First-principles data

1. orthorhombic Nd2TiO5, at 600 K: r²SCAN frequency below which heat is carried in 100 nm grains (50%) 65 cm-1, frequency below which heat is carried in 100 nm grains (90%) 314 cm-1
2. SrRuGa3 in C2/m: r²SCAN plasma frequency 0.71 eV, rms Fermi velocity 2.31 ×10⁵ m/s, resistivity times mean free path 257 ×10⁻¹⁶ Ω m², lowest plasma frequency 0.55 eV, highest plasma frequency 0.84 eV, resistivity times mean free path along best axis 183 ×10⁻¹⁶ Ω m²
3. Au2NiSn in P4/mmm: optB86b-vdW density of states within about 0.2 eV of the Fermi level 0.670 states/eV per atom, mean Fermi velocity 4.971 10⁵ m/s
4. CrFe5 in C2/m: r²SCAN net moment 1.74 μB/atom
5. Nb2Co3Ir3 in Pm: r²SCAN electrons per atom (filled shells, Nb 4d) 4.3, band centre from the Fermi level (filled shells, Nb 4d) -3.22 eV, electrons per atom (filled shells, Co 3d) 7.7, band centre from the Fermi level (filled shells, Co 3d) -2.33 eV, electrons per atom (filled shells, Ir 5d) 7.9, band centre from the Fermi level (filled shells, Ir 5d) -3.61 eV
6. rock-salt ThN in Fm-3m: r²SCAN volume 17.3 Å³/atom; vs experiment: volume = 17.07 Å³/atom (diffraction)
7. Fm-3m BaS(100) on F-43m InSb(100): r²SCAN+rVV10 with HSE06 band edges valence offset (film less substrate) -2.21 eV, conduction offset (film less substrate) 0.766 eV
8. Ta2V3 in Fmmm, at 12 GPa: SevenNet-0 (machine-learned potential) lowest optical phonon at the zone centre (negative if imaginary) 54.31 cm⁻¹
9. AgBi2F8 in C2/m: r²SCAN elastic constant (C44) 23.4 GPa, elastic constant (C55) 27.9 GPa, elastic constant (C66) 9.0 GPa, elastic constant (C15) -17.3 GPa, elastic constant (C25) -4.4 GPa, elastic constant (C35) -9.4 GPa
10. monoclinic CsHSO4: r²SCAN computed least direct gap 6.35 eV
11. Y3Mg3PdCu2 in P-62m: r²SCAN wavelength (dip in reflectance) 420 nm, reflectance (dip in reflectance) 41 %
12. Cu5Ag in P4/mmm: r²SCAN (remark: metallic, and in good metals electrons carry most of the heat) electronic thermal conductivity by Wiedemann Franz at 300 K 330 W/(m K), bulk over shear modulus 3.36, longitudinal sound speed 4.68 km/s, transverse sound speed 2.16 km/s, mean sound speed 2.43 km/s, Debye temperature 313 K, minimum lattice thermal conductivity 0.93 W/(m K)
13. sinoite (Si2N2O), Al_Si-Al_Si associate: HSE06 net spin moment (charge +1) 3 μB, net spin moment (charge 0) 2 μB, net spin moment (charge -1) 1 μB, net spin moment (charge -2) 0 μB
14. BaI2·2H2O in C2/c: r²SCAN shear modulus 10.9 GPa, Young's modulus 28.5 GPa, Poisson ratio 0.30, density 4.18 g/cm³, hydrostatic bulk modulus 23.7 GPa, universal anisotropy index 0.88; vs experiment: density = 4.205 g/cm³
15. LiBiTe2 in Fd-3m: r²SCAN+rVV10 net moment 0.00 μB/atom
16. Ca3NiMnO6 in R-3c: r²SCAN+U mean phonon frequency (Ca) 226 cm-1, mean phonon frequency (Ni) 185 cm-1, mean phonon frequency (Mn) 358 cm-1, mean phonon frequency (O) 409 cm-1
17. beta-Cu2V2O7, (11-1) slab, CuO3 termination above CuO: r²SCAN outer atoms move out from slab middle (Cu) -0.10 Å
18. LaNi2GeAs in P4/nmm: r²SCAN (remark: metallic, and in good metals electrons carry most of the heat) electronic thermal conductivity by Wiedemann Franz at 300 K 29 W/(m K), bulk over shear modulus 2.00, longitudinal sound speed 5.12 km/s, transverse sound speed 2.80 km/s, mean sound speed 3.12 km/s, Debye temperature 362 K, minimum lattice thermal conductivity 0.91 W/(m K)
19. In2TeSe2 in I41md: r²SCAN+rVV10 electron mass (in the ab plane) 0.20 m_e, electron mass (along c) 0.21 m_e
20. Cs3AgO2 in Pnnm: r²SCAN+rVV10 distance to the next valence band 0.00 eV
21. Ga2AlNP2 in P3m1, +1% biaxial strain in the (0001) plane: TM (remark: doubtful: the cell isn't fully relaxed) volume 17.3 Å³/atom
22. YAu4Ge2 in Cmmm: r²SCAN absorption of a small sphere in water (400 to 700 nm) 18 μm²/μm³, absorption of a small sphere in water (700 to 1350 nm) 5.5 μm²/μm³
23. Ni4Al3Ge in Im-3m: r²SCAN density 6.84 g/cm³, energy above competing phases 52 meV/atom, cohesive energy 4.68 eV/atom, states at Fermi level 0.33 per eV per atom
24. NaPrO2 in I41/amd: r²SCAN density 5.13 g/cm³, energy above competing phases -89 meV/atom